Computed values

1. CsY2TlTe4 (space group P-6m2), -1.2% biaxial strain in the (0001) plane: hybrid DFT (HSE06) calculated smallest direct gap 2.490 eV, hole mass (harmonic mean over directions) 0.574 m_e, energy relative to the unstrained cell 1.990 meV/atom, mean in-plane stress, positive in tension -0.703 GPa
2. Bi$_4$Se$_3$O$_4$ (space group #38): HSE03 calculated smallest direct gap 1.439 eV
3. AuScPbSe$_3$ (space group #11): rSCAN calculated smallest direct gap 0.453 eV
4. InSbS$_3$ (space group #36): HSE06+D3(BJ) calculated smallest direct gap 1.757 eV, hole mass (harmonic mean over directions) 0.490 m_e
5. GaAl$_3$Cd$_2$Te$_8$ (space group #5): SCAN calculated smallest direct gap 1.917 eV
6. SiH$_4$ (monosilane) (space group #217): DFT (r2SCAN) calculated smallest direct gap 7.548 eV
7. TiZrCa$_2$O$_6$ (space group #123): GW (G0W0 from r2SCAN) calculated smallest direct gap 3.949 eV, median energy of the optical transitions 8.969 eV
8. In5Ga3As8 (space group Pmm2): DFT (r2SCAN) calculated smallest direct gap 0.169 eV
9. C$_8$H$_7$BrO$_2$Ru (space group #2), at a pressure of 6 GPa: rVV10 (remark: doubtful: the cell isn't fully relaxed) calculated smallest direct gap 2.277 eV
10. Mg2PN3 (space group Cmc21), +2.4% biaxial strain in the (100) plane, other dimensions held: hybrid DFT (HSE06) calculated smallest direct gap 5.676 eV, hole mass (harmonic mean over directions) 1.131 m_e, energy relative to the unstrained cell 13.67 meV/atom, mean in-plane stress, positive in tension 8.388 GPa
11. WSTe (space group #160), at a pressure of 3 GPa: HSE06+D3(BJ) calculated smallest direct gap 2.034 eV
12. Cd$_4$MgSe$_5$ (space group #160), (0001) biaxial strain, ε = -2.4%: hybrid DFT (HSE06) calculated smallest direct gap 1.696 eV, energy relative to the unstrained cell 9.198 meV/atom, mean in-plane stress, positive in tension -2.186 GPa
13. Ru4GeSi3 (space group R3), at 2 GPa: rev-vdW-DF2 calculated smallest direct gap 0.298 eV
14. TlIrZrMg (space group #216): BLYP calculated smallest direct gap 0.778 eV
15. Be$_3$MgSe$_4$ (space group #215), +3% biaxial strain in (001), no Poisson relaxation: DFT (r2SCAN) calculated smallest direct gap 3.182 eV
16. RuGa2 (space group Fddd), +2% biaxial strain in the (100) plane: hybrid DFT (HSE06) calculated smallest direct gap 1.482 eV, energy relative to the unstrained cell 12.83 meV/atom, mean in-plane stress, positive in tension 7.094 GPa
17. ZrAg$_2$KCsS$_4$ (space group #3), (010) biaxial strain, ε = +1.2%: r2SCAN+D3(BJ)-ATM calculated smallest direct gap 2.816 eV
18. TiTeHI (space group #160): HSE06+D3 calculated smallest direct gap 2.087 eV
19. MgCN$_2$ (magnesium cyanamide) (space group #166), (11$\bar{2}$0) biaxial strain, ε = -1%: M06-SX calculated smallest direct gap 6.081 eV
20. Cd$_3$MgSe$_4$ (space group #215), constrained to the MgCd$_3$S$_4$ lattice: B3PW91 calculated smallest direct gap 2.728 eV
21. (010) Ga$_2$In$_3$P$_2$As$_3$ surface (space group #8), 4.1 Å thick film: hybrid DFT (HSE06) calculated smallest direct gap 2.490 eV
22. Zn$_6$Se$_5$O (space group #6): r2SCAN+D4 calculated smallest direct gap 0.597 eV
23. PbCdSn2Se4 (space group C2/m), -1.5% biaxial strain in the (010) plane: DFT (r2SCAN) calculated smallest direct gap 0.789 eV
24. B6NP4As (space group P3m1): evGW0@r2SCAN calculated smallest direct gap 1.270 eV
25. Zn2CdSnO4 (space group Imm2): GW (G0W0 from r2SCAN) calculated smallest direct gap 2.101 eV
26. Ca$_2$V$_2$O$_7$ (calcium pyrovanadate) (space group #2): PBEsol+U calculated smallest direct gap 3.303 eV [lab value: band gap 2.67 eV (powder, UV-visible absorption edge)]
27. 2H-molybdenum ditelluride: rVV10 calculated smallest direct gap 0.935 eV [lab value: smallest direct gap 1.03 eV (room-temperature photoluminescence)]
28. SiO$_2$ (silicon dioxide) (space group #182): DD-PBE0 calculated smallest direct gap 10.31 eV [lab value: SiO2 (P42/mnm): optical gap 8.75 eV (single crystal, 290 K, optical absorption threshold)]
29. Al$_3$GaBP$_5$ (space group #160), +2% biaxial strain in (0001), no Poisson relaxation: DFT (r2SCAN) calculated smallest direct gap 1.033 eV
30. C$_{22}$H$_{18}$N$_4$O$_6$S$_2$ (space group #14), +1.5% uniaxial deformation along [100]: rVV10 calculated smallest direct gap 1.382 eV
31. Si2GeC3 (space group Cm), -0.8% biaxial strain in the (100) plane: DFT (r2SCAN) calculated smallest direct gap 1.940 eV
32. ZrSnTiS$_6$ (space group #163), constrained to the TiSnPtS$_6$ lattice: rev-vdW-DF2 calculated smallest direct gap 0.514 eV